Calculated properties

We ran r2SCAN+rVV10 on cubic La₃GeI₃ (space group I4₁32) and found that its C11 is 86.6 GPa, its C12 is 8.8 GPa and its C44 is 12.1 GPa.
We ran r2SCAN meta-GGA on Cu5Au (space group P-62m) and found that its C11 is 220 GPa, its C12 is 149 GPa, its C13 is 112 GPa, its C33 is 250 GPa and its C44 is 40.2 GPa.
When orthorhombic Mn₂Ni₃Rh₃ (space group Pmmm) is calculated with r2SCAN meta-GGA, the C11 is 279 GPa, the C12 is 149 GPa, the C13 is 163 GPa, the C22 is 287 GPa, the C23 is 159 GPa and the C33 is 254 GPa.
We ran r2SCAN meta-GGA on trigonal Mg₃Ir₂ZnSi₂ (space group P3m1) and found that its C11 is 286 GPa, its C12 is 136 GPa, its C13 is 48.5 GPa, its C33 is 173 GPa, its C44 is 72.8 GPa and its C14 is -5.0 GPa.
When triclinic Sb₂(HPO₃)₃ (space group P-1) is calculated with r2SCAN meta-GGA, the C45 is -2.1 GPa, the C46 is 2.8 GPa and the C56 is -0.8 GPa.
When cubic Ag₃Sn (space group Pm-3m) is calculated with r2SCAN meta-GGA, the C11 is 109 GPa, the C12 is 77.2 GPa and the C44 is 28.6 GPa.
When tetragonal Mg₃ZrZn₄ (space group P4/mmm) is calculated with r2SCAN meta-GGA, the C11 is 149 GPa, the C12 is 14.9 GPa, the C13 is 53.7 GPa, the C33 is 102 GPa, the C44 is 63.1 GPa and the C66 is 30.5 GPa.
We ran r2SCAN meta-GGA on tetragonal La₂GaAl₇ (space group P-4m2) and found that its C11 is 90.7 GPa, its C12 is 51.1 GPa, its C13 is 64.9 GPa, its C33 is 108 GPa, its C44 is 33.0 GPa and its C66 is 39.6 GPa.
We ran r2SCAN meta-GGA on tetragonal LaRh₂Ga₂ (space group I4/mmm) and found that its C11 is 171 GPa, its C12 is 101 GPa, its C13 is 75.2 GPa, its C33 is 149 GPa, its C44 is 45.1 GPa and its C66 is 70.8 GPa.
We ran r2SCAN meta-GGA on monoclinic MgIn₄Ga (space group C2/m) and found that its C44 is 7.6 GPa, its C55 is 11.1 GPa, its C66 is 8.3 GPa, its C15 is -0.3 GPa, its C25 is 0.2 GPa and its C35 is -0.1 GPa.
When triclinic MgZrV₂O₆ (space group P1) is calculated with r2SCAN+U, the C11 is 317 GPa, the C12 is 158 GPa, the C13 is 121 GPa, the C22 is 317 GPa, the C23 is 125 GPa and the C33 is 263 GPa.
We ran r2SCAN meta-GGA on trigonal Ta₅Mo₄ (space group P-3m1) and found that its C11 is 307 GPa, its C12 is 201 GPa, its C13 is 185 GPa, its C33 is 345 GPa, its C44 is 90.3 GPa and its C14 is -26.5 GPa.
When LaYRuCu (space group F-43m) is calculated with r2SCAN meta-GGA, the C11 is 127 GPa, the C12 is 64.7 GPa and the C44 is 21.3 GPa.
We ran r2SCAN meta-GGA on monoclinic sodium trihydrogen selenite (NaH₃Se₂O₆) (space group P2₁/c) and found that its C11 is 29.1 GPa, its C12 is 21.0 GPa, its C13 is 18.5 GPa, its C22 is 31.2 GPa, its C23 is 7.7 GPa and its C33 is 38.2 GPa.
We ran r2SCAN meta-GGA on tetragonal Mg₂HfIn (space group P4/mmm) and found that its C11 is 122 GPa, its C12 is 66.5 GPa, its C13 is 41.4 GPa, its C33 is 119 GPa, its C44 is 59.5 GPa and its C66 is 68.2 GPa.
When monoclinic MnTa₂Se₄ (space group C2/m) is calculated with r2SCAN meta-GGA, the C44 is 63.5 GPa, the C55 is 38.8 GPa, the C66 is 25.8 GPa, the C15 is -9.9 GPa, the C25 is 10.0 GPa and the C35 is -9.4 GPa.
When monoclinic Na₅AgGe₂S₇ (space group C2/c) is calculated with r2SCAN meta-GGA, the C46 is -2.3 GPa.
When tetragonal YPd₈Cu₄ (space group I4/mmm) is calculated with r2SCAN meta-GGA, the C11 is 252 GPa, the C12 is 119 GPa, the C13 is 122 GPa, the C33 is 227 GPa, the C44 is 45.1 GPa and the C66 is 56.0 GPa.
When triclinic C₈H₂₄Cu₅N₃₄ (space group P-1) is calculated with r2SCAN+rVV10, the C44 is 3.9 GPa, the C55 is 9.1 GPa, the C66 is 7.2 GPa, the C14 is 0.5 GPa, the C15 is 2.7 GPa and the C16 is -1.7 GPa.
We ran r2SCAN meta-GGA on MgTa2(P2O7)3 (space group P21/c) and found that its C11 is 125 GPa, its C12 is -0.4 GPa, its C13 is 27.9 GPa, its C22 is 129 GPa, its C23 is -21.5 GPa and its C33 is 109 GPa.
We ran r2SCAN meta-GGA on monoclinic lithium gadolinium tetraphosphate (LiGdP₄O₁₂) (space group C2/c) and found that its C44 is 24.0 GPa, its C55 is 35.0 GPa, its C66 is 38.4 GPa, its C15 is 11.5 GPa, its C25 is -2.0 GPa and its C35 is 14.6 GPa.
We ran r2SCAN meta-GGA on monoclinic Bi₂(SeO₃)₂(SeO₄) (space group C2/c) and found that its C11 is 54.0 GPa, its C12 is 19.4 GPa, its C13 is 23.4 GPa, its C22 is 53.0 GPa, its C23 is 13.2 GPa and its C33 is 111 GPa.
We ran r2SCAN+rVV10 on Ag2TeSe2 (space group C2/m) and found that its C46 is -10.1 GPa.
When Y3InO (space group Ama2) is calculated with r2SCAN+rVV10, the C44 is 32.5 GPa, the C55 is 47.2 GPa and the C66 is 30.7 GPa.
We ran r2SCAN meta-GGA on BaPtIn3 (space group I4mm) and found that its C11 is 93.9 GPa, its C12 is 24.5 GPa, its C13 is 52.8 GPa, its C33 is 90.8 GPa, its C44 is 25.9 GPa and its C66 is 20.6 GPa.
When As2S5 (space group C2/c) is calculated with r2SCAN+rVV10, the C11 is 37.2 GPa, the C12 is 7.8 GPa, the C13 is 10.4 GPa, the C22 is 17.1 GPa, the C23 is 7.3 GPa and the C33 is 59.6 GPa.
When tetragonal Mg₂PdBi (space group P4/mmm) is calculated with r2SCAN meta-GGA, the C11 is 103 GPa, the C12 is 54.4 GPa, the C13 is 51.0 GPa, the C33 is 61.2 GPa, the C44 is 7.9 GPa and the C66 is 18.3 GPa.
When LaCuMgFeO6 (space group Pc) is calculated with r2SCAN+U, the C11 is 269 GPa, the C12 is 126 GPa, the C13 is 102 GPa, the C22 is 276 GPa, the C23 is 81.8 GPa and the C33 is 121 GPa.
We ran r2SCAN meta-GGA on monoclinic silver(I) dichromate (Ag₂Cr₂O₇) (space group C2/m) and found that its C44 is 29.1 GPa, its C55 is 20.0 GPa, its C66 is 10.7 GPa, its C15 is 1.7 GPa, its C25 is 14.8 GPa and its C35 is 8.7 GPa.
When Mg3Al2Si3O12 (Ia-3d) is measured, the C11 is 296 GPa (pyrope, single crystal, 298 K, adiabatic), the C12 is 111 GPa (pyrope, single crystal, 298 K, adiabatic) and the C44 is 91.6 GPa (garnet, Brillouin scattering). When cubic Mg₃Al₂Si₃O₁₂ (space group Ia-3d) is calculated with r2SCAN meta-GGA, the C11 is 302 GPa, the C12 is 112 GPa and the C44 is 93.0 GPa.
When C12H21NO (space group P21) is calculated with r2SCAN+rVV10, the C44 is 8.6 GPa, the C55 is 6.6 GPa, the C66 is 9.6 GPa, the C15 is 0.7 GPa, the C25 is 2.2 GPa and the C35 is 1.9 GPa.
We ran r2SCAN meta-GGA on cubic RbNa₂Si₁₇ (space group Fd-3m) and found that its C11 is 158 GPa, its C12 is 44.0 GPa and its C44 is 55.5 GPa.